First-principles data

Calculations on rock-salt lead selenide [Fm3̄m] with r²SCAN+rVV10 yield a B/G of 1.78, a longitudinal elastic wave velocity (v_l) of 3.40 km/s, a shear-wave speed c_s of 1.93 km/s, an average elastic wave velocity v_m of 2.15 km/s, a Debye temperature T_D of 208 K and a theoretical minimum κ_L of 0.43 W m⁻¹ K⁻¹. Measurements on it find a longitudinal speed of sound of 3200 m/s, or 3.2 km/s (300 K, ultrasonic pulse-echo), a transverse speed of sound of 1750 m/s, or 1.75 km/s (300 K, ultrasonic pulse-echo), a mean speed of sound of 1.963 km/s and a Debye temperature of 156 K (0 K).

With r²SCAN shifted to the HSE06 gap, we obtain for Hg₂CN₂Cl₂ [P2₁/c] a n(589 nm) at 7° from c of 1.93, a refractive index along the b axis at 589 nm of 2.16 and a refractive index at 589 nm for light polarized almost perpendicular to the bc plane of 2.20.

Calculations on the V_Ta defect in TaLi₅O₅ [C2/m] with r²SCAN with HSE06 band edges (remark: further charges may be stable) yield a ZPL energy for hole capture by the -3 charge state of 2.73 eV, an E_rel (h⁺ capture at q = -3) of 1.06 eV, a mean phonon energy ħω for hole capture at q = -3 of 63 meV, a lower limit of the Huang-Rhys parameter for hole capture at q = -3 of 16.8, a classical NMP hole-capture barrier (initial charge state -3) of 0.66 eV and a free-to-bound emission peak (radiative hole capture, initial q = -3) of 1.67 eV.

With r²SCAN, we obtain for Au₉Ag₂Ge [P4/mmm] a ⟨V_Bader⟩(Ag) of 15.2 Å^3, a ⟨V_Bader⟩(Au) of 18.3 Å^3 and a ⟨V_Bader⟩(Ge) of 15.2 Å^3.

With r²SCAN+U, we obtain for triple perovskite barium nickel niobate (at 600 K) an intragranular κ_lat along the a axis (grain size 100 nm) of 2.5 W m⁻¹ K⁻¹, a lattice thermal conductivity along the b axis within a single 100 nm grain of 2.5 W m⁻¹ K⁻¹ and a κ_L along c in a single 100 nm grain of 2.1 W m⁻¹ K⁻¹.

Calculations on Cu3Au-type PtMn₃ with mBEEF yield a DOS near E_F (about ±0.2 eV) of 0.779 states/eV per atom, a Fermi velocity averaged over the Fermi surface of 2.975 10⁵ m/s, a spin polarization ratio near the Fermi energy of -71.39 % and a maximum site-projected spin moment of 4.027 μ_B. In the lab, PtMn3 (Pm-3m) shows an ordered moment of 3 μB (cubic, for Mn, 77 K).

Calculations on V₇Sb₃O₂₄ [P1] with r²SCAN+U yield a magnetisation μ_0M of 0.044 T.

With r²SCAN+rVV10, we obtain for cubic Ti₂C(111)/grossite CaAl₄O₇(100) (remark: this method failed a lab check: work of separation) a work of separation of 2.40 J m-2.

Calculations on ordered Mg₂Ge₀.₅Si₀.₅ [P4/mmm] (at 300 K) with r²SCAN yield a κ_L along a of 8.0 W m⁻¹ K⁻¹, a b-axis lattice thermal conductivity of 8.0 W m⁻¹ K⁻¹ and a phonon thermal conductivity parallel to c of 7.3 W m⁻¹ K⁻¹.

Calculations on AgRh₄Y [F4̄3m] with r²SCAN yield a Re(ε) at 633 nm of -10 and a dielectric loss factor ε″ at 633 nm wavelength of 17.

With r²SCAN+D3(BJ), we obtain for B substituting for Te (3-fold site) in In3Te4 [R-3m] (1 in 16) a length of lattice vector a of 4.260 Å, a c lattice constant of 40.91 Å, a ⟨d_NN⟩ (dopant site, 3-fold coordination) of 2.274 Å and a relative change in mean atomic volume of -0.969 %.

With r²SCAN, we obtain for Ca3Ag2Au [Cmmm] a mean atoms-in-molecules (AIM) charge on Ca of 1.35 e, a mean atoms-in-molecules (AIM) charge on Ag of -1.22 e and a mean atoms-in-molecules (AIM) charge on Au of -1.62 e.

Calculations on Ag₄BaSe₃ [Cmcm] with r²SCAN yield a d_NN(Ag–Se) of 2.60 Å and a d_NN(Ba–Se) of 3.38 Å.

Calculations on MgCs₂Br₄ [I4/mmm] with r²SCAN+rVV10 shifted to the HSE06 gap yield a photon energy at which the direct absorption coefficient reaches 1 μm⁻¹ of 5.25 eV, a calculated excess of the optical onset over the energy gap of 0.25 eV, a photon energy at which the direct absorption coefficient reaches 10 μm⁻¹ of 6.29 eV, a linear absorption coefficient (direct transitions, 589 nm) of 0.00 per μm and an ideal solar cell efficiency η (thickness L = 0.5 μm, direct absorption) of 0.0 %.

Calculations on the PdBi₂–1L-MoS₂ interface with r²SCAN+rVV10 with HSE06 band edges (remark: this method failed a lab check: a barrier's change between two contacts, against spectra) yield an electron barrier height of 0.235 eV and a hole barrier height of 1.843 eV.

Calculations on Tl₂Ge₂Se₅ [C2/c] with r²SCAN+rVV10 yield an electron DOS mass m_de of 2.6 m_e, an effective DOS N_c (T = 300 K) of 1e+20 cm^-3, a ΔE to next CB of 0.05 eV, a hole mass of 1.3 m_e, a m_dh* of 1.9 m_e and a valence band effective density of states N_v at 300 K of 6.6e+19 cm^-3.

With HSE06, we obtain for the Ce_Cd defect in Zn₄CdTe₄S [Imm2] (remark: further charges may be stable) a charge-state transition level (0/1+) referenced to the VBM of 1.97 eV and a charge-state transition level (0/1+) under the CBM of 0.04 eV.

With r²SCAN, we obtain for Ga₄AuNi₃Y₂ [P4̄m2] a net magnetization of 0.05 μ_B/atom.

Calculations on Bi₄Y₅As [I4/mmm] with r²SCAN+rVV10 yield an electric field gradient V_zz at As of -5.39 ×10²¹ V/m², an electric field gradient asymmetry η at the arsenic nucleus of 0.00, an absolute value of eQV_zz/h at the arsenic nucleus of 40.6 MHz and a highest ν_NQR(As) of 20.3 MHz.

With r²SCAN+rVV10, we obtain for yttrium(III) telluride [Fddd] (at 300 K) an intragranular κ_lat along the a axis (grain size 100 nm) of 1.5 W m⁻¹ K⁻¹, a lattice thermal conductivity along the b axis within a single 100 nm grain of 1.8 W m⁻¹ K⁻¹ and a κ_L along c in a single 100 nm grain of 1.5 W m⁻¹ K⁻¹.

Calculations on Co diffusing interstitially in tungsten diselenide [P6₃/mmc] (bulk 2H, neutral, unpaired electrons: 1) with HSE06 (remark: At the lowest form or the saddle a carrier is only weakly bound, and spreads over much of the supercell) yield a migration barrier within the (0 0 1) plane of 0.77 eV.

Calculations on the V_O× defect in Ba₅Ta₂O₁₁ [C2/c] (site 8f at 0.11 0.46 0.5, O-rich) with r²SCAN yield a formation energy without structural relaxation of 1.37 eV and a total moment difference (final − initial) of 0.0 μ_B.

Calculations on Pb₈InRb₅ [R3̄m] with HSE06 + spin-orbit coupling yield a thermopower S (undoped, T = 300 K) of -223 μV K⁻¹ and a thermopower S (undoped, T = 600 K) of -75 μV K⁻¹.

With r²SCAN, we obtain for fluorite calcium fluoride a shear elastic modulus of 44.1 GPa, a Young's modulus E of 114 GPa, a Poisson's ratio σ of 0.29, a crystal density of 3.22 g cm⁻³, a modulus of hydrostatic compression of 89.6 GPa and a universal elastic anisotropy index of 0.37. Experiment gives it a shear modulus of 42.72 GPa (fluorite, 295.5 K, Hill average of single-crystal constants, pulse ultrasonic), a Young's modulus of 110 GPa (295.5 K, Hill average of single-crystal constants), a Poisson's ratio of 0.29 (fluorite), a density of 3.2 g/cm³ (fluorite, specific gravity) and a bulk modulus of 84.5 GPa (adiabatic).

Calculations on PtCu₂O₅ [C2/c] with HSE06 yield a calculated E_g (direct) of 1.03 eV.

Calculations on ThSrBa₂Se₇ [Imm2] with r²SCAN+rVV10 yield a ΔE_f of -1.89 eV/atom.

Calculations on SnTiGaCl₆ [C2] with r²SCAN+U+rVV10 shifted to the HSE06 gap yield a calculated excess of the optical onset over the energy gap of 0.16 eV, a photon energy at which the direct absorption coefficient reaches 10 μm⁻¹ of 3.42 eV, a linear absorption coefficient (direct transitions, 589 nm) of 0.00 per μm and an ideal solar cell efficiency η (thickness L = 0.5 μm, direct absorption) of 8.5 %.

Calculations on MnCrGa [Fmm2] with LDA yield a calculated bandgap energy of 0.00 eV.

With r²SCAN, we obtain for ZnFeMn₂N [P4/mmm] an electric field gradient V_zz at Zn of -0.68 ×10²¹ V/m², an electric field gradient asymmetry η at the zinc nucleus of 0.49, an absolute value of eQV_zz/h at the zinc nucleus of 2.01 MHz, a highest ν_NQR(Zn) of 0.578 MHz, an electric field gradient V_zz at N of 1.09 ×10²¹ V/m² and an electric field gradient asymmetry η at the nitrogen nucleus of 0.52.

With r²SCAN+rVV10, we obtain for C₉H₁₂O₄ [P1̄] a convex hull distance ΔE_hull of 150 meV per atom, a cohesive energy per atom of 4.77 eV/atom and a crystal density of 1.42 g cm⁻³.

Calculations on cotunnite-type stannous chloride with PET-OMATPES (a learned potential that was trained on r²SCAN), at its own relaxed structure and not DFT's yield an atomic volume of 27.7 A^3/atom. As measured, SnCl2 (Pnma) has a volume of 26.49 Å³/atom (diffraction).

Calculations on RuLaCa₂O₆ [Pc] (at 600 K) with r²SCAN yield a lattice heat conductivity of 1.4 W m⁻¹ K⁻¹, an isotopically pure lattice thermal conductivity of 1.4 W m⁻¹ K⁻¹, a polycrystalline lattice thermal conductivity (100 nm grain size) of 1.3 W m⁻¹ K⁻¹, a lattice thermal diffusivity (D_lat) of 0.47 mm²/s, a C_V/V of 2.95 MJ/(m³ K) and a heat-capacity-weighted anharmonic linewidth-to-frequency ratio in percent of 7.3.